DFT results

Calculations on tetragonal YC2 (I4/mmm, no. 139) (+2.25% shear, axes [001] and [100]) with PBE yield an average DOS within approximately ±0.2 eV of the Fermi level of 0.256 states/eV per atom and an avg. Fermi velocity v_F of 9.303 10⁵ m/s.
With r2SCAN, we obtain for Ag (Fm-3m) an average DOS within approximately ±0.2 eV of the Fermi level of 0.257 states/eV per atom, an avg. Fermi velocity v_F of 14.73 10⁵ m/s, a Voigt–Reuss–Hill shear modulus of 29.56 GPa, a Hill-averaged Young's modulus of 80.95 GPa, an elastic stiffness constant C11 of 124.2 GPa and an elastic stiffness constant C12 of 92.91 GPa. Experimentally, it has a shear modulus of 28 GPa (fcc), a Young's modulus of 79 GPa (polycrystal, 291 K, worked, static or longitudinal vibrations), a C11 of 119 GPa (single crystal) and a C12 of 93.4 GPa (A1, single crystal, 298 K, adiabatic).
Calculations on HfNbB2 (R-3m) (on the lattice of HfNbC2) with PBEsol yield an average DOS within approximately ±0.2 eV of the Fermi level of 0.330 states/eV per atom, an avg. Fermi velocity v_F of 7.082 10⁵ m/s, a polarization-averaged intraband plasma energy of 6.518 eV, a basal-plane Drude plasma energy ħω_p of 6.548 eV, a Drude ħω_p (c-axis component) of 6.457 eV and a ⟨ρλ⟩ (orientational average) of 8.994 10⁻¹⁶ Ω m².
With PBEsol, we obtain for PtAl (R-3m, no. 166) an average DOS within approximately ±0.2 eV of the Fermi level of 0.265 states/eV per atom, an avg. Fermi velocity v_F of 9.819 10⁵ m/s, a polarization-averaged intraband plasma energy of 7.063 eV, a basal-plane Drude plasma energy ħω_p of 6.048 eV, a Drude ħω_p (c-axis component) of 8.747 eV and a ⟨ρλ⟩ (orientational average) of 10.57 10⁻¹⁶ Ω m².
Calculations on bcc V with PBEsol yield an average DOS within approximately ±0.2 eV of the Fermi level of 1.714 states/eV per atom and an avg. Fermi velocity v_F of 4.092 10⁵ m/s.
Calculations on NiAs-type NiBi (P63/mmc) with PBEsol yield an average DOS within approximately ±0.2 eV of the Fermi level of 0.630 states/eV per atom and an avg. Fermi velocity v_F of 6.094 10⁵ m/s.
Calculations on WTiC (R3m) with SCAN yield an average DOS within approximately ±0.2 eV of the Fermi level of 0.661 states/eV per atom and an avg. Fermi velocity v_F of 2.582 10⁵ m/s.
Calculations on hcp Mg (P63/mmc) with PBEsol yield an average DOS within approximately ±0.2 eV of the Fermi level of 0.428 states/eV per atom, a polarization-averaged intraband plasma energy of 7.675 eV, a basal-plane Drude plasma energy ħω_p of 7.467 eV, a Drude ħω_p (c-axis component) of 8.075 eV, a ⟨ρλ⟩ (orientational average) of 9.772 10⁻¹⁶ Ω m² and a basal-plane ρλ of 10.19 10⁻¹⁶ Ω m².
With LDA, we obtain for LiPtAl2 (Fm-3m) an average DOS within approximately ±0.2 eV of the Fermi level of 0.236 states/eV per atom and an avg. Fermi velocity v_F of 10.08 10⁵ m/s.
With PBE, we obtain for WC-type ZrTe (remark: doubtful) an average DOS within approximately ±0.2 eV of the Fermi level of 0.163 states/eV per atom.
Calculations on Nb2ZrTiN4 (P4mm, no. 99) with r2SCAN yield an average DOS within approximately ±0.2 eV of the Fermi level of 0.418 states/eV per atom.
Calculations on a sheet of ZrCl (two layers, turned 180°, Cl over Zr) with LDA (remark: doubtful) yield an average DOS within approximately ±0.2 eV of the Fermi level of 0.251 states/eV per atom.
With PBEsol+SOC, we obtain for Hf3CN2 (P-3m1, no. 164) an average DOS within approximately ±0.2 eV of the Fermi level of 0.262 states/eV per atom.
With LDA, we obtain for L12 ZrAl3 (Pm-3m) an average DOS within approximately ±0.2 eV of the Fermi level of 0.436 states/eV per atom and an avg. Fermi velocity v_F of 7.556 10⁵ m/s.
With MS2, we obtain for full-Heusler ScPd2Sn an average DOS within approximately ±0.2 eV of the Fermi level of 0.446 states/eV per atom and an avg. Fermi velocity v_F of 5.340 10⁵ m/s.
Calculations on Li (Im-3m, no. 229) with PBE yield an average DOS within approximately ±0.2 eV of the Fermi level of 0.479 states/eV per atom, an avg. Fermi velocity v_F of 8.393 10⁵ m/s, a polarization-averaged intraband plasma energy of 6.720 eV and a ⟨ρλ⟩ (orientational average) of 9.431 10⁻¹⁶ Ω m². Measurements on Li (Im-3m) find a plasma energy of 6.4 eV (Drude fit to optical data).
With LDA, we obtain for LiPdGa2 (Fm-3m) (at 15 GPa) an average DOS within approximately ±0.2 eV of the Fermi level of 0.215 states/eV per atom and an avg. Fermi velocity v_F of 10.73 10⁵ m/s.
With PBEsol, we obtain for ScCdGe (P63mc) an average DOS within approximately ±0.2 eV of the Fermi level of 0.451 states/eV per atom, a Voigt–Reuss–Hill shear modulus of 30.14 GPa, a Hill-averaged Young's modulus of 80.53 GPa, an elastic stiffness constant C11 of 117.1 GPa, an elastic stiffness constant C12 of 84.20 GPa and an elastic stiffness constant C13 of 55.98 GPa.
Calculations on YPt2 (Fd-3m) with r2SCAN yield an average DOS within approximately ±0.2 eV of the Fermi level of 0.516 states/eV per atom, a polarization-averaged intraband plasma energy of 3.705 eV and a ⟨ρλ⟩ (orientational average) of 17.98 10⁻¹⁶ Ω m².
Calculations on 3C-BaCrO3 with SCAN (remark: not the ground state) yield an average DOS within approximately ±0.2 eV of the Fermi level of 0.706 states/eV per atom, a spin polarization near E_F of 100 % and a maximum atom-resolved spin moment of 2.111 μ_B.
Calculations on the (010) surface of Ni3Al2Sb2 (Cm) (7.9 Å film) with PBE yield an average DOS within approximately ±0.2 eV of the Fermi level of 0.470 states/eV per atom.
Calculations on TaWTiRu (F-43m, no. 216) (in the unit cell of TaWMoRu) with AM05 yield an average DOS within approximately ±0.2 eV of the Fermi level of 0.547 states/eV per atom and an avg. Fermi velocity v_F of 4.699 10⁵ m/s.
With r2SCAN, we obtain for NaMgGe (P4/nmm, no. 129) (remark: doubtful) an average DOS within approximately ±0.2 eV of the Fermi level of 0.461 states/eV per atom.
Calculations on Hf2TaC2N (P-3m1, no. 164) with optB88-vdW yield an average DOS within approximately ±0.2 eV of the Fermi level of 0.247 states/eV per atom.
With PBE, we obtain for TiVGe2 (P4/mmm, no. 123) an average DOS within approximately ±0.2 eV of the Fermi level of 0.846 states/eV per atom and an avg. Fermi velocity v_F of 2.472 10⁵ m/s.
With PBE, we obtain for the (0 0 1) facet of AuAg3 (Pmmn, no. 59) (10.0 Å slab) (remark: doubtful: the k-mesh, or the interpolation on it, may be too coarse) an average DOS within approximately ±0.2 eV of the Fermi level of 0.256 states/eV per atom.
Calculations on hexagonal close-packed Lu with WC yield an average DOS within approximately ±0.2 eV of the Fermi level of 1.560 states/eV per atom and an avg. Fermi velocity v_F of 3.411 10⁵ m/s.
With LDA, we obtain for VNbC (P3m1, no. 156) an average DOS within approximately ±0.2 eV of the Fermi level of 0.621 states/eV per atom and an avg. Fermi velocity v_F of 2.343 10⁵ m/s.
With LDA, we obtain for Nb2ZrC3 (P-3m1, no. 164) an average DOS within approximately ±0.2 eV of the Fermi level of 0.309 states/eV per atom.
With LDA (VWN), we obtain for Zr2Ni (I4/mcm, no. 140) an average DOS within approximately ±0.2 eV of the Fermi level of 1.030 states/eV per atom.
Calculations on PtCuAl2 (P4/mmm) with PBE yield an average DOS within approximately ±0.2 eV of the Fermi level of 0.256 states/eV per atom and an avg. Fermi velocity v_F of 10.17 10⁵ m/s.
With PBEsol, we obtain for CaPd2Si2 (I4/mmm, no. 139) an average DOS within approximately ±0.2 eV of the Fermi level of 0.514 states/eV per atom, a Voigt–Reuss–Hill shear modulus of 42.92 GPa, a Hill-averaged Young's modulus of 114.6 GPa, an elastic stiffness constant C11 of 165.6 GPa, an elastic stiffness constant C12 of 67.24 GPa and an elastic stiffness constant C13 of 99.75 GPa.